Calculated properties

At the r²SCAN level, the (10-4) surface plane of Ge7Si9 [P1] (Ge4Si4 termination above Ge3Si5, from the bulk band edges) shows a surface electron affinity χ of 4.18 eV.
At the GGA-PBEsol level, Ca3Sn2O7 [I4/mmm] shows a direction-averaged hole mass mh (harmonic mean) of 1.176 m_0.
According to a Pourbaix diagram (r²SCAN, with tabulated energies of ions and oxides), La6Sc4Ga3Al2BO24 [I-4] (pH: 7) has a ΔG_pbx (pH 7, 1.23 V) of 0.12 eV/atom, an atomic fraction lost to dissolution or gas evolution at pH 7 and 1.23 V (excluding O and H) of 44 % and a Pilling–Bedworth ratio for the O-containing solids formed at pH 7 and 1.23 V of 0.6.
According to HSE06, the Ga–La complex (Ga_Hf–La_Zr) in HfZrO4 [Pc] (an ordered alloy) (remark: some electrons of Ga_Hf–La_Zr(-4) may be the host's own; the host may rearrange around Ga_Hf–La_Zr(-4)) has a total spin moment for q = -4 of 0 μ_B.
At the r²SCAN+rVV10 shifted to the HSE06 gap level, Cm2SnI2 [P-3m1] shows a refractive index for 589 nm light polarised normal to the c axis of 1.88 and a refractive index n in the crystallographic c direction at λ = 589 nm of 3.09.
At the r²SCAN level, corundum-type Ir2O3 shows a bulk elastic modulus of 266 GPa.
At the r²SCAN+rVV10 shifted to the HSE06 gap level, KLuSe2 [R-3m] shows a long-wavelength limit of the optical refractive index n∞ of 2.28, a high-frequency relative permittivity of 5.20, a refractive index n (λ = 589 nm) of 2.41, a birefringence in the long-wavelength limit of 0.114, an optical anisotropy Δn (589 nm) of 0.153 and a νd of 13.
At the GGA-PBEsol level, InSbF6 [C2/m] (+1.5% shear strain between [100] and [010]) shows an energy relative to the unstrained structure of 0.170 meV atom⁻¹ and a τ_shear of 0.209 GPa.
At the HSE06 level, Si incorporated on the As sublattice in CaGa2As2 [R-3m] shows a (0/−1) thermodynamic transition level above the valence band edge of 0.00 eV and a (0/−1) thermodynamic transition level below the conduction band edge of 0.40 eV.
At the r²SCAN+rVV10 level, Ba2P3 [P21/c] shows a bulk elastic modulus of 40 GPa.
At the HSE06 + spin-orbit coupling level, n-type carriers in BaCdPF [P4/nmm] shows a peak relaxation-time-normalized power factor at 300 K of 3.3 ×10¹⁰ W/(m K² s), a peak relaxation-time-normalized power factor at 600 K of 9.7 ×10¹⁰ W/(m K² s) and a peak relaxation-time-normalized power factor at 900 K of 23 ×10¹⁰ W/(m K² s).
At the r²SCAN level, KHAs2O6 [P21/c] (remark: without LO-TO splitting) shows a maximum zone-center phonon frequency (no LO-TO splitting) of 3225 1/cm.